| formula | space group | method | remark | result | experiment |
|---|---|---|---|---|---|
| MnAl2TeO8 | Cmmm, orthorhombic | r2SCAN+U | - | highest mode slope 5.2 cm-1/GPa; highest mode Gruneisen parameter 1.34; least Gruneisen parameter of modes from 50 cm-1 -2.5; bulk modulus 212 GPa | - |
| Ba2BiSb2 | Immm, orthorhombic | r2SCAN+rVV10 | - | highest mode slope 6.8 cm-1/GPa; highest mode Gruneisen parameter 2.10; least Gruneisen parameter of modes from 50 cm-1 -1.4; bulk modulus 40 GPa | - |
| Y3GaO6 | Cmc21, orthorhombic | r²SCAN | - | highest mode slope 3.5 cm-1/GPa; highest mode Gruneisen parameter 0.77; least Gruneisen parameter of modes from 50 cm-1 0.2; bulk modulus 149 GPa | - |
| ZnAl2GeN4 | I-42m | r²SCAN | - | highest mode slope 4.5 cm-1/GPa; highest mode Gruneisen parameter 1.20; least Gruneisen parameter of modes from 50 cm-1 0.32; bulk modulus 200 GPa | - |
| trizinc divanadate (Zn3V2O8) | Cmce, orthorhombic | r²SCAN | - | highest mode slope 3.4 cm-1/GPa; highest mode Gruneisen parameter 0.49; least Gruneisen parameter of modes from 50 cm-1 0.01; bulk modulus 130 GPa | bulk modulus 115 GPa (powder, high-pressure XRD to 15 GPa) |
| A15 V3Ir | - | r²SCAN | - | highest mode slope 2.0 cm-1/GPa; highest mode Gruneisen parameter 1.52; least Gruneisen parameter of modes from 50 cm-1 1.1; bulk modulus 257 GPa | - |
| Gd2Ti4O11 | C2/c | r²SCAN | - | highest mode slope 3.4 cm-1/GPa; highest mode Gruneisen parameter 0.60; least Gruneisen parameter of modes from 50 cm-1 -0.16; bulk modulus 148 GPa | - |
| tsumoite (bismuth monotelluride) | - | r2SCAN+rVV10 | - | highest mode slope 2.0 cm-1/GPa; highest mode Gruneisen parameter 0.40; least Gruneisen parameter of modes from 50 cm-1 0.0; bulk modulus 30 GPa | - |
| TbMgNi | Cmcm, orthorhombic | r²SCAN | - | highest mode slope 7.3 cm-1/GPa; highest mode Gruneisen parameter 1.86; least Gruneisen parameter of modes from 50 cm-1 0.8; bulk modulus 59 GPa | - |
| SrCo2Ge2 | I4/mmm, tetragonal | r²SCAN | In frozen waves, with the same functional and other k-points, the mode nearest to the one at 123 cm⁻¹ lies at 134, so that frequency is doubtful | highest mode slope 3.3 cm-1/GPa; highest mode Gruneisen parameter 0.85; least Gruneisen parameter of modes from 50 cm-1 0.85; bulk modulus 69 GPa | - |
| Mg2CdZnSe4 | I-42m, tetragonal | r2SCAN+rVV10 | - | highest mode slope 6.8 cm-1/GPa; highest mode Gruneisen parameter 1.27; least Gruneisen parameter of modes from 50 cm-1 -2.0; bulk modulus 55 GPa | - |
| SrIrP | P213, cubic | r²SCAN | - | highest mode slope 6.0 cm-1/GPa; highest mode Gruneisen parameter 1.58; least Gruneisen parameter of modes from 50 cm-1 -0.1; bulk modulus 108 GPa | - |
| Au2InGa2 | P63/mmc, hexagonal | r²SCAN | - | highest mode slope 4.1 cm-1/GPa; highest mode Gruneisen parameter 2.20; least Gruneisen parameter of modes from 50 cm-1 2.2; bulk modulus 89 GPa | - |
| Ti3Te4 | C2/m, monoclinic | r²SCAN | - | highest mode slope 5.0 cm-1/GPa; highest mode Gruneisen parameter 0.96; bulk modulus 51 GPa | - |
| SrCuSn2 | Cmcm | r²SCAN | - | highest mode slope 6.6 cm-1/GPa; highest mode Gruneisen parameter 1.79; least Gruneisen parameter of modes from 50 cm-1 0.9; bulk modulus 55 GPa | - |
| fluorite-type platinum dialuminide | - | r²SCAN | - | highest mode slope 4.1 cm-1/GPa; highest mode Gruneisen parameter 1.96; least Gruneisen parameter of modes from 50 cm-1 1.96; bulk modulus 142 GPa | - |
| ullmannite-type IrSbSe | - | r²SCAN | - | highest mode slope 2.4 cm-1/GPa; highest mode Gruneisen parameter 1.41; least Gruneisen parameter of modes from 50 cm-1 0.8; bulk modulus 143 GPa | - |
| Ca2MgPd2 | Immm, orthorhombic | r²SCAN | - | highest mode slope 7.9 cm-1/GPa; highest mode Gruneisen parameter 1.66; least Gruneisen parameter of modes from 50 cm-1 1.0; bulk modulus 58 GPa | - |
| Zn4Te3Se | P-43m | r2SCAN+rVV10 | - | highest mode slope 7.5 cm-1/GPa; highest mode Gruneisen parameter 2.16; least Gruneisen parameter of modes from 50 cm-1 -1.5; bulk modulus 55 GPa | - |
| Ba2PdO3 | Immm, orthorhombic | r²SCAN | - | highest mode slope 11.4 cm-1/GPa; highest mode Gruneisen parameter 2.15; least Gruneisen parameter of modes from 50 cm-1 1.01; bulk modulus 95 GPa | - |
| Hf2ZrN | Cmmm | r²SCAN | - | highest mode slope 4.8 cm-1/GPa; highest mode Gruneisen parameter 1.10; least Gruneisen parameter of modes from 50 cm-1 0.49; bulk modulus 143 GPa | - |
| CuIn3Sb2Te2 | P-4m2, tetragonal | r2SCAN+rVV10 | - | highest mode slope 4.5 cm-1/GPa; highest mode Gruneisen parameter 1.18; least Gruneisen parameter of modes from 50 cm-1 1.18; bulk modulus 48 GPa | - |
| Ti2VO6 | Pnnm, orthorhombic | r2SCAN+U | - | highest mode slope 4.8 cm-1/GPa; highest mode Gruneisen parameter 0.90; least Gruneisen parameter of modes from 50 cm-1 -0.09; bulk modulus 153 GPa | - |
| Y4Fe3B6 | C2/m, monoclinic | r²SCAN | - | highest mode slope 9.5 cm-1/GPa; highest mode Gruneisen parameter 1.12; least Gruneisen parameter of modes from 50 cm-1 0.0; bulk modulus 100 GPa | - |